Computed values

Formula, Symmetry, Theory, Theoretical bandgap energy [eV], lab value
Cu3TaSe3Te, "R3m, no. 160", DFT (r2SCAN), 1.58, -
CdZnSeS, "R3m, no. 160", an optimally tuned hybrid with spin-orbit coupling, 2.04, "Cd0.5Zn0.5S0.5Se0.5 (wurtzite, P63mc): band gap = 2.43 eV (film, 300 K, optical transmission)"
Ga2Al2NP3, "R3m, no. 160", HISS, 1.23, -
copper palladium selenide (Cu2PdSe3), "C2/m, no. 12", hybrid DFT (HSE06), 0.00, -